Simulation summary

orthorhombic antimonous chloride (Pnma) by r²SCAN+rVV10 => main component Vzz of the EFG tensor at Sb -24.7 ×10²¹ V/m², asymmetry parameter of the electric field gradient at Sb 0.23, Sb quadrupolar coupling constant CQ (absolute value) 324 MHz, highest ν_NQR(Sb) 96.3 MHz [measured: field gradient asymmetry = 0.187 (for Sb, by Mössbauer spectroscopy)]
GaSb(001) covered by Sn by r²SCAN => interfacial energy 0.14 J/m2
rhombohedral chromium orthoborate (R3̄c) by r²SCAN+U => B quadrupolar coupling constant CQ (absolute value) 2.75 MHz, highest ν_NQR(B) 1.38 MHz, main component Vzz of the EFG tensor at O -8.45 ×10²¹ V/m², asymmetry parameter of the electric field gradient at O 0.26, O quadrupolar coupling constant CQ (absolute value) 5.23 MHz, highest ν_NQR(O) 1.55 MHz
trigonal TiLiTe₂ (P3̄m1) by r²SCAN => real part of the dielectric constant at a wavelength of 633 nm 10, imaginary part of the dielectric constant at a wavelength of 633 nm 6.2